At the SevenNet-l3i5 (machine-learned potential) level, Sn4CGe3 [P3m1, #156] shows a bulk modulus of 54 GPa.

At the r2SCAN meta-GGA level, W2Cr [I4/mmm, #139] shows a plasma frequency of 6.52 eV, a rms Fermi velocity of 7.15 ×10⁵ m/s, a resistivity times mean free path of 8.73 ×10⁻¹⁶ Ω m², a lowest plasma frequency of 6.43 eV, a highest plasma frequency of 6.70 eV and a resistivity times mean free path along best axis of 7.90 ×10⁻¹⁶ Ω m².

At the a learned potential level, glassy SiMgON (23.6 at.% Si, 18.6 at.% Mg, 41.6 at.% O and 16.2 at.% N) shows a density of 2.742 g/cm³, a number density of 82.256 atoms/nm³ and a mean coordination of the cations of 4.325.

At the r2SCAN+rVV10 level, Pd2Bi5 [C2/c, #15] shows a states at Fermi level with spin-orbit coupling of 0.40 per eV per atom.

At the r2SCAN meta-GGA level, Fe3Pt [Pm-3n, #223] shows a shear modulus of 89.2 GPa, a Young's modulus of 232 GPa, a Poisson ratio of 0.30, a density of 11.4 g/cm³, a hydrostatic bulk modulus of 193 GPa and a universal anisotropy index of 0.95.

At the r2SCAN+U level, LiCo2O4 [P2/m] shows a mean on site force constant (Li) of 40 N/m, a mean on site force constant (Co) of 537 N/m and a mean on site force constant (O) of 256 N/m.

According to r2SCAN meta-GGA, Ta2WBe2 [P4/mbm, #127] has a volume of 13.5 Å³/atom.

According to r2SCAN meta-GGA, Mg6In2N(112) surface [P4/mmm, #123] has a surface energy of 0.77 J/m2.

According to RS-DDH, Hf2TiGeO8 [C222, #21] has a calculated band gap of 5.08 eV.

According to r2SCAN+rVV10, Y4Se5S [C2/m, #12] has a distance to the next valence band of 0.25 eV.

According to r2SCAN+rVV10, C12H18Cl4N2OZn [P-1, #2] has a quadrupole coupling size (O) of 7.86 MHz and a highest NQR line (O) of 2.12 MHz.

According to HSE06 hybrid DFT, KNpF5 [C2/c, #15] has a calculated least direct gap of 4.10 eV.

At the r2SCAN meta-GGA level, BaPtO3 [C2/m, #12] shows a shear modulus (Hill average) of 30.82 GPa, a Young's modulus (Hill average) of 82.38 GPa, a Poisson's ratio (Hill average) of 0.337, a longitudinal speed of sound in a polycrystal of 3.910 km/s, a transverse speed of sound in a polycrystal of 1.941 km/s and an elastic Debye temperature of 260.4 K.

According to HSE06 + SOC, electrons in geikielite (MgTiO3) [R-3] has a Seebeck coefficient at 900 K (doping 1e+18 per cm³) of -894 μV/K, a Seebeck coefficient at 900 K (doping 1e+19 per cm³) of -696 μV/K, a Seebeck coefficient at 900 K (doping 1e+20 per cm³) of -497 μV/K and a Seebeck coefficient at 900 K (doping 1e+21 per cm³) of -298 μV/K.

At the r2SCAN+rVV10 level, TlAuSe [Imma, #74] shows an electrons per atom (filled shells, Tl 6s) of 1.9, a band centre from the Fermi level (filled shells, Tl 6s) of -5.08 eV, an electrons per atom (filled shells, Tl 6p) of 1.2, an electrons per atom (filled shells, Au 5d) of 9.5, a band centre from the Fermi level (filled shells, Au 5d) of -4.20 eV and an electrons per atom (filled shells, Se 4p) of 4.5.

According to rev-vdW-DF2, YRh2B2C [I4/mmm] has a density of states within about 0.2 eV of the Fermi level of 0.343 states/eV per atom.

According to HSE06+D3(BJ), 3R-TaS2 [R3m] (-3% uniaxial strain along [0001]) (remark: without LO-TO splitting) has a highest zone-center phonon of 430 cm-1. Measurements on unstrained TaS2 (2H, P63/mmc) find a highest zone-centre phonon of 400 cm⁻¹ (Raman spectroscopy).

At the HSE06 hybrid DFT level, VBrCl2 [P-1, #2] shows a sizes of the largest moments within atomic spheres (V) of 1.72 μB.

According to DFT (PBEsol), MoIr3Co2 [P-6m2] has a volume of 13.2 Å³/atom.

According to r2SCAN+rVV10, Sn3WO6 [C2/c, #15] has an electrons per atom (filled shells, O 2p) of 4.9 and a band centre from the valence band top (filled shells, O 2p) of -3.84 eV.

According to r2SCAN meta-GGA, TaMo3 [Immm, #71] has an electron phonon coupling lambda of 0.24, a three lowest branches share of lambda of 26 %, a superconducting temperature of 0.00 K, a superconducting temperature anisotropic of 0.00 K, a Sommerfeld coefficient with phonon enhancement of 4.9 mJ/(K² mol of formula units) and a states of both spins at Fermi level of 0.42 per eV per atom.

At the r2SCAN meta-GGA level, FeRh6Ir [P4/mmm, #123] shows a formation energy of -0.06 eV/atom.

At the HSE06 hybrid DFT level, K2Ac2Zr3O10 [I4/mmm] shows a calculated least direct gap of 5.01 eV, a calculated band gap with spin-orbit coupling of 4.94 eV and a calculated least direct gap with spin-orbit coupling of 4.98 eV.

According to r2SCAN meta-GGA, a configurationally random alloy of Gd1.75Lu0.25O3 [Ia-3, #206] has a mean nearest neighbour distances (Lu–O) of 2.25 Å and a mean nearest neighbour distances (Gd–O) of 2.32 Å.

According to rVV10, Si2STe3 [Cm] (remark: without LO-TO splitting) has a highest zone-center phonon of 484 cm-1.

At the G0W0 from r2SCAN level, CuIn4 [Im-3m, #229] shows a lifetime of electrons at 2 eV by G0W0 of 9.3 fs, an inelastic mean free path of electrons at 2 eV by G0W0 of 12.4 nm, an inelastic mean free path of electrons at 5 eV by G0W0 of 3.2 nm, a lifetime of holes at 2 eV by G0W0 of 7.1 fs and an inelastic mean free path of holes at 2 eV by G0W0 of 5.1 nm.

At the r2SCAN meta-GGA level, Mn2Fe3Al [Cmmm, #65] shows a magnetic moment of 0.00 μB/atom.

According to r2SCAN meta-GGA, interstitial H at the TiN(111)/4H-SiC(0001) interface (impurity sheet density 3.05×10¹⁴ cm⁻²) (remark: the cell has a built-in field; an idealized interface; this method failed its lab check on Si and Ge) has an electron barrier of 1.33 eV and a hole barrier of 1.27 eV.

According to r2SCAN meta-GGA, the dilute limit of Rh doping in Zr3RuO [Cmcm, #63] (remark: it replaces Ru) has a heat of solution at saturation of -0.21 eV and a change of volume of -0.3 Å³ per solute atom.

At the r2SCAN meta-GGA level, YPtAs [P6_3/mmc, #194] shows a resistivity at 300 K of 44.0 μΩ cm.

At the DFT-LDA level, CoMo2Si2 [C2/m, #12] shows a calculated band gap of 0.00 eV.

At the r2SCAN meta-GGA level, CaH2P4O12 [P2_1/c, #14] shows a hole mass (at 9° from a) of 8.7 m_e, a hole mass (at 9° from the normal to the ab plane) of 11 m_e and a hole mass (along b) of 15 m_e.